Simulation summary

PdF3 (palladium(II,IV) fluoride) (R-3c, no. 167) was studied in r2SCAN meta-GGA, where its density of states within about 0.2 eV of the Fermi level equals 0.562 states/eV per atom.
The (110) surface of Sr2AgGa (P4/mmm) (8.1 Å film) was studied in r2SCAN meta-GGA (remark: doubtful), where its density of states within about 0.2 eV of the Fermi level equals 0.917 states/eV per atom.
Within optB86b-vdW, a two-dimensional crystal of TaWSe4 (Pmma, no. 51) (1 layer) is found to have a density of states within about 0.2 eV of the Fermi level of 0.521 states/eV per atom.
La2Ir4GeSi3 (P-4m2, no. 115) (-1.2% biaxial strain in the (001) plane) was studied in DFT (PBEsol) (remark: doubtful), where its density of states within about 0.2 eV of the Fermi level equals 0.579 states/eV per atom.
Ti4Fe (I4/m, no. 87) (-0.8% biaxial strain in the (001) plane) was studied in r2SCAN meta-GGA, where its density of states within about 0.2 eV of the Fermi level equals 1.217 states/eV per atom, its energy relative to the unstrained cell equals 1.637 meV/atom and its mean in-plane stress, positive in tension equals -2.083 GPa.
Within r²SCAN+rVV10, WIr (Cmmm, no. 65) is found to have a density of states within about 0.2 eV of the Fermi level of 0.695 states/eV per atom and a mean Fermi velocity of 4.177 10⁵ m/s.
Within DFT-LDA, Ti2VMo2 (R-3m, no. 166) (at 2 GPa) is found to have a density of states within about 0.2 eV of the Fermi level of 1.280 states/eV per atom.
TiVGe2Si2 (C2, no. 5) was studied in r2SCAN meta-GGA, where its density of states within about 0.2 eV of the Fermi level equals 0.349 states/eV per atom, its Drude plasma energy (mean over directions) equals 3.778 eV and its resistivity times mean free path, ρλ (mean over directions) equals 19.55 10⁻¹⁶ Ω m².
Within DFT (PBEsol), Mo3B2 (P4/mbm, no. 127) is found to have a density of states within about 0.2 eV of the Fermi level of 0.487 states/eV per atom.
Co3Si (P6_3/mmc, no. 194) (-3% uniaxial strain along [1-100]) was studied in HSE06 hybrid DFT, where its density of states within about 0.2 eV of the Fermi level equals 0.478 states/eV per atom, its energy relative to the unstrained cell equals 12.13 meV/atom and its uniaxial stress, positive in tension equals -13.29 GPa.
Mg2ZnTe3 (P-3m1) was studied in DFT (PBEsol), where its density of states within about 0.2 eV of the Fermi level equals 0.249 states/eV per atom.
Within DFT (PBEsol), AuPTe (Cm) (+1.2% uniaxial strain along [010]) (remark: doubtful: the k-mesh, or the interpolation on it, may be too coarse) is found to have a density of states within about 0.2 eV of the Fermi level of 0.304 states/eV per atom.
Co3Al2Ge (Cmmm, no. 65) was studied in DFT (PBEsol), where its density of states within about 0.2 eV of the Fermi level equals 0.448 states/eV per atom, its spin polarisation near the Fermi level equals 47.34 %, its shear modulus (Hill average) equals 96.73 GPa, its Young's modulus (Hill average) equals 249.2 GPa, its largest spin moment on one atom equals 0.487 μB and its Poisson's ratio (Hill average) equals 0.288.
The (100) surface of Nb2Te3 (C2/m) (18.6 Å film) was studied in v2-sregTM, where its density of states within about 0.2 eV of the Fermi level equals 0.559 states/eV per atom.
HfMo3C2N2 (P3m1) was studied in SCAN, where its density of states within about 0.2 eV of the Fermi level equals 0.344 states/eV per atom.
SrAu2AgGe (Imm2, no. 44) was studied in DFT (PBEsol), where its density of states within about 0.2 eV of the Fermi level equals 0.426 states/eV per atom, its shear modulus (Hill average) equals 17.08 GPa, its Young's modulus (Hill average) equals 47.88 GPa, its Drude plasma energy (mean over directions) equals 5.071 eV, its resistivity times mean free path, ρλ (mean over directions) equals 14.47 10⁻¹⁶ Ω m² and its Poisson's ratio (Hill average) equals 0.402.
Within HSE06 hybrid DFT, Ca2ScS3 (P-3m1, no. 164) is found to have a density of states within about 0.2 eV of the Fermi level of 0.242 states/eV per atom.
Nb4MoC2N3 (P-6m2, no. 187) was studied in r2SCAN meta-GGA, where its density of states within about 0.2 eV of the Fermi level equals 0.340 states/eV per atom.
NaCl-type zinc(II) sulfide was studied in AM05, where its density of states within about 0.2 eV of the Fermi level equals 0.234 states/eV per atom and its mean Fermi velocity equals 3.597 10⁵ m/s.
TiWNiAl (F-43m, no. 216) was studied in optB88-vdW, where its density of states within about 0.2 eV of the Fermi level equals 1.286 states/eV per atom, its mean Fermi velocity equals 2.119 10⁵ m/s, its shear modulus (Hill average) equals 41.61 GPa, its Young's modulus (Hill average) equals 115.4 GPa, its elastic constant C11 equals 208.8 GPa and its elastic constant C12 equals 148.9 GPa.
Within r2SCAN meta-GGA, the (110) facet of TiRh4Al5 (P4/mmm, no. 123) (6.3 Å film) is found to have a density of states within about 0.2 eV of the Fermi level of 0.586 states/eV per atom.
Ta3Re4Si (Pmmm, no. 47) was studied in DFT-LDA, where its density of states within about 0.2 eV of the Fermi level equals 0.525 states/eV per atom.
CaMg3La2 (P4/mmm) (on the lattice of SrMg3La2) was studied in HSE06 hybrid DFT, where its density of states within about 0.2 eV of the Fermi level equals 0.693 states/eV per atom.
Within HSE06 hybrid DFT, the (001) surface of MnPd4 (I4/m) (7.8 Å film) (remark: not the ground state) is found to have a density of states within about 0.2 eV of the Fermi level of 0.330 states/eV per atom, a spin polarisation near the Fermi level of -23.74 % and a largest spin moment on one atom of 4.536 μB.
Within HSE06 hybrid DFT, FeIrPdGa (F-43m, no. 216) is found to have a density of states within about 0.2 eV of the Fermi level of 0.485 states/eV per atom, a spin polarisation near the Fermi level of -38.35 % and a largest spin moment on one atom of 3.637 μB.
Hf4Al2CF (P-3m1) (on the lattice of Hf4Al2CN) was studied in MS-PBEl, where its density of states within about 0.2 eV of the Fermi level equals 0.354 states/eV per atom.
Within r2SCAN meta-GGA, the (100) facet of NbVB (I4/mmm, no. 139) (4.9 Å film) is found to have a density of states within about 0.2 eV of the Fermi level of 0.984 states/eV per atom.
Within r2SCAN meta-GGA, SrCd3Ga (I4mm, no. 107) is found to have a density of states within about 0.2 eV of the Fermi level of 0.435 states/eV per atom.
As measured, Ba2NiOsO6 (Fm-3m) has an ordered moment of 2.13 μB (for Ni, 5 K, neutron powder diffraction in 45 kOe). Within r2SCAN meta-GGA, Ba2NiOsO6 (Fm-3m, no. 225) is found to have a density of states within about 0.2 eV of the Fermi level of 0.484 states/eV per atom, a spin polarisation near the Fermi level of 100 % and a largest spin moment on one atom of 1.750 μB.
Within r2SCAN meta-GGA, Y2Hg2In (P4/mbm) (-3% biaxial strain in the (100) plane) is found to have a density of states within about 0.2 eV of the Fermi level of 0.612 states/eV per atom, an energy relative to the unstrained cell of 14.33 meV/atom and a mean in-plane stress, positive in tension of -3.028 GPa.
PbCd2Se2Te (P3m1, no. 156) was studied in DFT-LDA, where its density of states within about 0.2 eV of the Fermi level equals 0.100 states/eV per atom.
Within HSE06 hybrid DFT, Au2PdInSb (P3m1, no. 156) is found to have a density of states within about 0.2 eV of the Fermi level of 0.329 states/eV per atom.